Computed values

Compound & Symmetry & Case & Functional & Remark & Result & expt. \\
\hline
amorphous Ga2O3 & - & In on Ga's site, mean over sites & DFT-HSE06 & this method missed its lab check; a learned potential made the glass & vertical transition level (-2 → -1) relative to the valence band maximum 2.03 eV; E$_c$ − E$_{vert}$(-2→-1) 1.70 eV & - \\
Pb$_2$Bi$_2$O$_2$S$_3$ & C2/m & - & perturbation theory (r2SCAN) & - & electronic dielectric constant supplied to AMSET 10.0 & - \\
YVOSe$_2$ & C2/m & at 300 K & DFT-r2SCAN & - & lattice heat conductivity 3.3 W/(m·K); isotopically pure lattice thermal conductivity 3.4 W/(m·K); κ$_{lat}$ (grain size 100 nm) 2.5 W/(m·K); lattice contribution to the thermal diffusivity 1.6 mm²/s; constant-volume volumetric heat capacity ρc_v 2.08 MJ/(m³ K); anharmonic linewidth/frequency (heat-capacity-weighted, %) 2.0 & - \\
LaSi$_3$ (lanthanum silicide) & Pmmn & - & DFT-PBEsol & - & min. optical phonon freq. at Γ (imag. as negative) 87.54 1/cm & - \\
amorphous Al41Hf34Si25 oxide & - & - & r2SCAN+rVV10 & a learned potential made the glass & density d 5.21 g/cm3 & - \\
rhombohedral SbI3 & R-3 & - & vdW-DF-cx & - & cell volume per atom 40 Å^3/atom & volume = 42.20 Å³/atom (diffraction) \\
trigonal La$_2$O$_3$(0001) on top of SrCN$_2$(11-20) & - & - & r2SCAN+rVV10 with HSE06 band edges & - & E$_v$(La$_2$O$_3$) - E$_v$(SrCN$_2$) -0.306 eV; E$_c$(La$_2$O$_3$) - E$_c$(SrCN$_2$) 0.560 eV & - \\
Bi$_6$PuO$_{12}$ (bismuth plutonium oxide) & R-3 & - & r2SCAN shifted to the HSE06 gap & - & long-wavelength limit of the optical refractive index n$_∞$ 2.24; high-frequency dielectric constant 5.02; index of refraction n for 589 nm light 2.31; zero-frequency electronic birefringence Δn(0) 0.049; birefringence (λ = 589 nm) 0.056; reciprocal dispersive power 26 & - \\
a-Al$_2$O$_3$ with a crystalline Ti$_3$ZrN$_4$ overlayer, with 7 interfacial O atoms per nm² & - & - & r2SCAN with HSE06 band edges & a learned potential made the glass; doubtful & hole injection barrier 2.85 eV & - \\
zinc-blende GaP & F-43m & Te on P's site next to interstitial H & DFT-r2SCAN & Te_P–H_i(+2) is lower with its parts further apart & metastable charge-state transition level (2+/+) referenced to the VBM 0.82 eV & - \\
BaS$_3$ (barium trisulfide) & P-42$_1$m & - & r2SCAN+rVV10 & - & total (electronic + ionic) dielectric constant ε$_0$ for screening of a point charge 11.1 & - \\
Cu$_2$IrGa intermetallic & F-43m & - & DFT-r2SCAN & - & ε$_2$^inter(3 eV) 9.2; ε$_2$^inter(5 eV) 7.4 & - \\